formula	space group	case	measured	method	remark	result
CaRh2As2	P4/nmm	-	-	DFT (r2SCAN)	metallic, and in good metals electrons carry most of the heat	bulk modulus divided by modulus of rigidity 3.71; longitudinal elastic wave velocity (v$_l$) 4.87 km/s; transverse speed of sound 2.17 km/s; average acoustic velocity 2.45 km/s; θ$_D$ 278 K; minimum lattice thermal conductivity κ$_{min}$ 0.75 W/m-K
β-Al1.5In0.25Ga0.25O3/β-Al0.5Ga1.5O3 on β-Ga2O3(001)	-	-	-	a dielectric-dependent hybrid with spin–orbit coupling	this method failed a lab check: barrier for holes	VBM of the first layer relative to the second layer -0.299 eV
AlF$_3$	P4/mbm	(310) face, AlF$_3$ termination above 2 F, from the bulk band edges	-	hybrid DFT (HSE06)	-	valence band maximum below the vacuum level 11.85 eV
YHfTiIr2	I-4m2	-	-	DFT (r2SCAN)	-	mean ε2 over 800–2500 nm (interband only, no Drude term) 28
U$_2$PdGa$_3$	Cm	-	-	DFT (r2SCAN)	-	V/N 20.4 Å³/atom
CaAg$_2$O$_4$	I4$_1$/a	-	-	DFT (r2SCAN)	-	one-dimensional rms displacement of Ag atoms at 298 K 0.068 Å; one-dimensional rms displacement of Ca atoms at 298 K 0.084 Å; one-dimensional rms displacement of O atoms at 298 K 0.084 Å
dimorphite (As$_4$S$_3$)	-	-	-	r2SCAN+rVV10	-	elastic shear modulus 7 GPa; modulus of elasticity in tension 17 GPa
MgAl$_5$	Amm2	-	-	DFT (r2SCAN)	-	plasma frequency ω$_p$ 9.83 eV; rms Fermi velocity ⟨v_F²⟩^(1/2) 12.9 ×10⁵ m/s; resistivity–mean free path product (ρλ) 6.95 ×10⁻¹⁶ Ω m²; lowest free-carrier plasma energy 9.36 eV; ω$_p$,max 10.43 eV; electrical resistivity times electron mean free path (ρ·λ) for transport along the best axis 6.29 ×10⁻¹⁶ Ω m²
Sn$_6$SbSe$_3$S$_2$	C2/m	-	-	r2SCAN+rVV10	-	principal EFG component V$_{zz}$ at the Sb site 8.84 ×10²¹ V/m²; antimony electric field gradient (EFG) asymmetry parameter 0.61; Sb NQCC (absolute value) 116 MHz; highest pure quadrupole resonance frequency of antimony 32.7 MHz; principal EFG component V$_{zz}$ at the S site 1.16 ×10²¹ V/m²; sulfur electric field gradient (EFG) asymmetry parameter 0.56
MoPd$_3$	I4/mmm	-	-	DFT (PBEsol)	-	lowest ω$_{opt}$(Γ) (< 0 if imaginary) 146.1 1/cm
BaNb$_2$O$_6$	P4/m	-	BaNb2O6 (orthorhombic): density 5.44 g/cm³ (298 K)	DFT (r2SCAN)	-	energy above hull (E$_{hull}$) 28 meV atom⁻¹; atomization energy per atom 6.64 eV atom⁻¹; density 5.52 g/cc
Gd$_3$YAu$_4$	Pmm2	-	-	DFT (r2SCAN)	-	occupation n_5d per Au atom 9.5; E$_F$-referenced center of mass of the occupied Au 5d partial DOS -5.15 eV
YRuRhGa$_2$	I$\bar{4}$m2	-	-	DFT (r2SCAN)	-	principal EFG component V$_{zz}$ at the Y site -9.03 ×10²¹ V/m²; yttrium electric field gradient (EFG) asymmetry parameter 0.00; principal EFG component V$_{zz}$ at the Ru site 6.99 ×10²¹ V/m²; ruthenium electric field gradient (EFG) asymmetry parameter 0.00; Ru NQCC (absolute value) 77.8 MHz; highest pure quadrupole resonance frequency of ruthenium 23.3 MHz
Ca2ZnAl6	C2/m	-	-	DFT (r2SCAN)	-	absorptive part of the interband relative permittivity at 0.5 eV 83; absorptive part of the interband relative permittivity at 0.75 eV 59; absorptive part of the interband relative permittivity at 1 eV 47; absorptive part of the interband relative permittivity at 1.25 eV 42; absorptive part of the interband relative permittivity at 1.5 eV 36; absorptive part of the interband relative permittivity at 2 eV 31
CaFeAs$_2$O$_7$	P2$_1$/c	-	-	r2SCAN+U	-	average Bader volume of Ca 12.1 Å^3; average Bader volume of Fe 11.4 Å^3; average Bader volume of As 7.7 Å^3; average Bader volume of O 15.6 Å^3
YCoC2	Amm2	-	-	DFT (r2SCAN)	-	phonon energy at 50% accumulation of the 77 K electrical resistivity 21 meV
Y$_3$Hf$_3$CoTe$_2$	P$\bar{6}$2m	-	-	DFT (r2SCAN)	-	real part of the dielectric constant at a wavelength of 633 nm 8.0; imaginary part of the dielectric constant at a wavelength of 633 nm 14
CsRbNa$_2$Ti$_2$O$_6$	Amm2	-	-	hybrid DFT (HSE06)	doubtful: the cell and its end members may not have kept one structure	enthalpy of mixing ΔH$_{mix}$ from the Cmcm end members CsNaTiO$_3$ and RbNaTiO$_3$ 2.616 meV atom⁻¹
Si(111) channel with an amorphous Si$_3$N$_4$ dielectric	-	-	the interface of Si with Si3N4 (amorphous): valence band offset 1.78 eV (in size, film, (001) face, face is that of the Si substrate)	r2SCAN with dielectric-dependent hybrid r2SCAN band edges	this method missed its lab check	VBO (barrier for holes) 2.17 eV; CBM of the insulator above the VBM of the semiconductor 2.64 eV
Sr$_2$SnGe	Amm2	-	-	DFT (r2SCAN)	-	stiffness matrix element C$_{44}$ 22.1 GPa; stiffness matrix element C$_{55}$ 24.4 GPa; stiffness matrix element C$_{66}$ 38.3 GPa
CrMn$_2$Ru$_3$	C2/c	-	-	DFT (r2SCAN)	-	principal EFG component V$_{zz}$ at the Cr site 1.65 ×10²¹ V/m²; chromium electric field gradient (EFG) asymmetry parameter 0.19; Cr NQCC (absolute value) 5.99 MHz; highest pure quadrupole resonance frequency of chromium 3.01 MHz; principal EFG component V$_{zz}$ at the Mn site 1.38 ×10²¹ V/m²; manganese electric field gradient (EFG) asymmetry parameter 0.50
SrNi$_2$IrGa$_4$	R$\bar{3}$m	-	-	DFT (r2SCAN)	-	absorptive part of the interband relative permittivity at 3 eV 7.5; absorptive part of the interband relative permittivity at 5 eV 7.7
C$_{14}$H$_{16}$O$_4$Se	C2/c	-	-	r2SCAN+rVV10	-	conduction-band density-of-states effective mass 6.6 m₀; effective density of states for electrons at T = 300 K 4.2e+20 per cm³; energy distance from the lowest conduction band to the next 0.01 eV; effective hole mass 11 m₀; hole density-of-states effective mass 12 m₀; effective density of states at the valence band edge at 300 K 1e+21 per cm³
Nb$_3$Mo$_3$AlSn	R3	119Sn Mössbauer parameters	-	DFT (r2SCAN)	-	isomer shift at Sn nuclei (CaSnO$_3$ or SnO$_2$ standard) 1.39 mm/s; Sn quadrupole splitting -0.06 mm/s; principal EFG component V$_{zz}$ at the Sn site 0.68 ×10²¹ V/m²; tin electric field gradient (EFG) asymmetry parameter 0.00
MnGaF$_5$	C2/c	-	-	r2SCAN+U	-	mean local plus induced spin moment per Mn atom 5 μB
rhombohedral CdSnO$_3$	-	uniaxially strained by -1.5% along [11$\bar{2}$0]	-	DFT (PBEsol)	-	lowest ω$_{opt}$(Γ) (< 0 if imaginary) 102.8 1/cm
BaYFe$_2$O$_5$	P4/mmm	(103) face, O termination above Fe, O, YO$_{0.5}$ (out of YO) and O, from the bulk band edges	-	hybrid DFT (HSE06)	-	valence band maximum below the vacuum level 4.56 eV
AuTaS$_2$	P6$_3$/mmc	-	-	DFT (r2SCAN)	-	average Bader volume of Au 23.1 Å^3; average Bader volume of Ta 13.2 Å^3; average Bader volume of S 19.0 Å^3
SbBO$_3$	Cc	-	-	r2SCAN+rVV10	-	elastic shear modulus 23.5 GPa; modulus of elasticity in tension 57.5 GPa; Poisson coefficient 0.22; density 4.38 g/cc; inverse volume compressibility 26.0 GPa; universal anisotropic index 2.4
La$_2$Ni$_3$	Cmce	-	volume 19.68 Å³/atom (diffraction)	DFT (r2SCAN)	-	V/N 18.9 Å³/atom
Ca5Sn2P6	Pbam	-	-	r2SCAN shifted to the HSE06 gap	-	refractive index along the a axis at 589 nm 3.54; RI at 589 nm (along b) 3.75; index of refraction for c-polarized light (589 nm) 3.52
film of cubic TiN(100) on cubic LuNiSb(110)	-	-	-	r2SCAN+rVV10	this method failed a lab check: work of separation	ideal work of separation (W$_{sep}$) 1.43 J m-2